DFT results

crystal; space group; method; result; experiment
Ba4Sr4Ca5; I4/m; r²SCAN; "elastic stiffness constant C11 19.9 GPa; elastic stiffness constant C12 6.0 GPa; elastic stiffness constant C13 9.7 GPa; elastic stiffness constant C33 18.0 GPa; elastic stiffness constant C44 11.2 GPa; elastic stiffness constant C66 1.2 GPa"; -
rutile TiO2; P42/mnm; r²SCAN; "elastic stiffness constant C11 291 GPa; elastic stiffness constant C12 198 GPa; elastic stiffness constant C13 165 GPa; elastic stiffness constant C33 517 GPa; elastic stiffness constant C44 128 GPa; elastic stiffness constant C66 237 GPa"; C11 271.43 GPa (rutile, single crystal, 298 K), C12 177.96 GPa (rutile, single crystal, 298 K), C13 146.6 GPa (rutile, single crystal), C33 484 GPa (single crystal, 300 K), C44 123.8 GPa (rutile, single crystal), C66 192 GPa (rutile, 298 K)
C12H8CuN2O4; Cc; r2SCAN+rVV10; "elastic stiffness constant C44 26.1 GPa; elastic stiffness constant C55 11.9 GPa; elastic stiffness constant C66 12.9 GPa; elastic stiffness constant C15 9.4 GPa; elastic stiffness constant C25 18.4 GPa; elastic stiffness constant C35 15.4 GPa"; -
Au2P7; C2/m; r²SCAN; elastic stiffness constant C46 -10.0 GPa; -
XeF3; P2_1/c; r2SCAN+rVV10; "elastic stiffness constant C44 6.1 GPa; elastic stiffness constant C55 11.7 GPa; elastic stiffness constant C66 13.3 GPa; elastic stiffness constant C15 4.2 GPa; elastic stiffness constant C25 0.0 GPa; elastic stiffness constant C35 -0.5 GPa"; -
TiVIr2; Cmcm; r²SCAN; "elastic stiffness constant C11 411 GPa; elastic stiffness constant C12 191 GPa; elastic stiffness constant C13 182 GPa; elastic stiffness constant C22 371 GPa; elastic stiffness constant C23 195 GPa; elastic stiffness constant C33 361 GPa"; -
Ca4MgAg; F-43m; r²SCAN; "elastic stiffness constant C11 42.9 GPa; elastic stiffness constant C12 17.9 GPa; elastic stiffness constant C44 10.9 GPa"; -
Y3RhAl3Sn2; P-62m; r²SCAN; "elastic stiffness constant C11 143 GPa; elastic stiffness constant C12 46.4 GPa; elastic stiffness constant C13 57.1 GPa; elastic stiffness constant C33 174 GPa; elastic stiffness constant C44 83.6 GPa"; -
Ag2TeO3; P21/c; r²SCAN; "elastic stiffness constant C11 57.6 GPa; elastic stiffness constant C12 37.0 GPa; elastic stiffness constant C13 30.7 GPa; elastic stiffness constant C22 43.1 GPa; elastic stiffness constant C23 33.7 GPa; elastic stiffness constant C33 44.6 GPa"; -
Pd3CuSb8; R-3; r²SCAN; elastic stiffness constant C15 -1.6 GPa; -
Bi4Ru2O11; P-1; r²SCAN; "elastic stiffness constant C24 2.2 GPa; elastic stiffness constant C25 -11.5 GPa; elastic stiffness constant C26 -0.1 GPa; elastic stiffness constant C34 -0.2 GPa; elastic stiffness constant C35 -19.2 GPa; elastic stiffness constant C36 -1.0 GPa"; -
CoNi4Rh2Ir; P2/m; r²SCAN; elastic stiffness constant C46 35.3 GPa; -